BaNH (space group R3m) by DFT (r2SCAN) => net magnetization 0.00 μ_B/atom
GaAgSiSe4 (space group Pc) by DFT (r2SCAN) => mean atomic volume 25.3 Å3/atom
BaSe2H2 (space group P-1) by DFT (r2SCAN) => ε_elec from r2SCAN 3.78
Rb3CuSi4 (space group Ama2) by DFT (r2SCAN) => net magnetization 0.00 μ_B/atom
SrPb2PF11 (space group P1) by r²SCAN+rVV10 => E_exfol 18.5 meV Å⁻²
RhO2 (space group P42/mnm) by DFT-PBE => density of states N(E) averaged over approximately E_F ± 0.2 eV 0.601 states/eV per atom
ZnTl2F4 (space group C2/m) by DFT (r2SCAN) => mean atomic volume 16.3 Å3/atom
sodium trisilicate (space group C2/c), neutral silicon vacancy, Si-rich chemical potentials by DFT (r2SCAN) => ΔE_f 11.78 eV
half-Heusler RuTaSb by r²SCAN, Reuss's bound at 300 K => r2SCAN Reuss-averaged bulk modulus at 300 K 187 GPa
NaWO3(OH)·H2O (space group P21) by r²SCAN+rVV10 => theoretical density 4.86 g/cc, atomization energy per atom 4.83 eV per atom
rock-salt TaC (space group Fm-3m) by PET-OMAD-S (machine-learned potential) => Poisson's ratio ν_H in the Hill approximation 0.282, longitudinal sound velocity v_l (polycrystalline) 5.934 km s⁻¹, transverse sound velocity v_t of the polycrystalline aggregate 3.267 km s⁻¹, Debye temperature (elastic) 488.4 K [expt.: Poisson's ratio 0.24 (experiment of Brown et al. 1966), Debye temperature 459 K (NaCl type, 298 K, diffraction, X-ray Debye-Waller factors)]
Nb2TaK3O9 (space group Cm) by DFT (r2SCAN) => cell parameter a 5.689 Å, b-axis lattice constant 5.677 Å, length of lattice vector c 11.99 Å, β (conventional cell) 90.10 degrees
BiHgW6Ta2 (space group P4/nmm) by r²SCAN+rVV10 => theoretical density 16.64 g/cc, atomization energy per atom 7.04 eV per atom, total density of states (TDOS) at E_F 0.322 per eV per atom
InAl3P4 (space group P-43m), neutral lithium interstitial defect, 32-atom supercell, referenced to the pure elements by DFT-PBE (remark: doubtful: it includes the strain energy of another functional's geometry) => ΔE_f 0.54 eV
Cu2U2As3O (space group P4/nmm) by r²SCAN+rVV10 => mean atomic volume 17.2 Å3/atom
Ho2GaGe2 (space group P4/mbm) by a learned potential, quasi-harmonic to first order, on a structure that the potential relaxed and DFT didn't => direction-averaged linear CTE at 300 K (MLIP) 15.4 ppm/°C, thermodynamic Grüneisen parameter at 300 K computed with a machine-learned interatomic potential 1.78, thermal pressure coefficient at 300 K from a machine-learning potential 3.40 MPa/K, α_a(300 K) from a machine-learned interatomic potential 21.4 ppm/°C, MLIP-predicted axial thermal expansion coefficient α_b at 300 K 21.4 ppm/°C, linear thermal expansion coefficient α_c at 300 K calculated with a machine learning interatomic potential 3.4 ppm/°C
TaBO4 (space group I41/amd) by DFT (r2SCAN) => G-modulus 171 GPa, E 432 GPa
HgCdSeTe (space group P3m1), (11-20)-oriented surface, 4.5 Å thick by PET-MAD-S 1.6 (machine-learned potential) => specific surface energy 0.20 J m-2
InNaRb2H6 (space group Fm-3m) by DFT-PBEsol => net magnetization 0.00 μ_B/atom
BiPbLa6 (space group Fm-3m) by r²SCAN with the coupling to phonons => linear specific heat coefficient at the r2SCAN level 57.35 mJ/(mol K²)
rocksalt hafnium monoboride by PBE+SOC => density of states N(E) averaged over approximately E_F ± 0.2 eV 0.561 states/eV per atom, ⟨v_F⟩ 6.683 10⁵ m/s
NiAg2Br6 (space group R-3) by r²SCAN+rVV10 => formation energy -0.40 eV per atom
KAu2Sn2 (space group P4/nmm) by DFT (r2SCAN) => flat-surface solar absorptance 37 %, −ε_1/ε_2 at 555 nm 0.19, reflectivity at 555 nm 60 %, daylight transmittance at a film thickness of 10 nm 25 %, reflectance contrast between polarisations at 555 nm 1 points
hexagonal GaInO3 (space group P6_3/mmc), uniaxial strain ε = -1.6% along [0001] by PET-OMat-S (machine-learned potential) => mean atomic volume 11.9 Å3/atom [expt.: unstrained GaInO3 (P63/mmc): volume 11.42 Å³/atom (diffraction)]
PdCs2C2 (space group P-3m1) by DFT-PBEsol => compression modulus 33 GPa
SrAlSiN3 (space group Cc) by r²SCAN+rVV10 => mean atomic volume 12.2 Å3/atom
VAuCu2Se4 (space group P-42m) by hybrid DFT (HSE06) => calculated E_gap 1.39 eV
V2O5 (space group P21/m) by r²SCAN+rVV10 => compression modulus 39 GPa [expt.: V2O5 (Pmmn): bulk modulus 50 GPa]
indium oxyhydroxide (space group Pmn2_1) by DFT (r2SCAN) => mean atomic volume 10.0 Å3/atom [expt.: volume 9.80 Å³/atom (diffraction)]
Ca3AsSb (space group Pmm2) by DFT (LDA) => calculated min. direct gap 0.696 eV
Al2O3: α-Al2O3 with 1 C, 2 O and 2 H added, and 1 Al removed, in charge state −1, structure b9be07 by PBEsol => ΔE vs. initial structure -2.54 eV
Cu2NiSiO5 (space group C2/m) by r²SCAN+U => smallest separation ΔE_min to the next band for near-edge hole states 0.45 eV, effective hole mass m_h* along the direction of smallest mass 1.32 m₀, hole effective mass in the heaviest direction 8.69 m₀, splitting between the top two valence bands at the VBM 0.60 eV, energy of the lowest opposite-spin conduction state above the conduction band minimum 0.05 eV, magnitude of the exchange splitting of the valence band edge 0.26 eV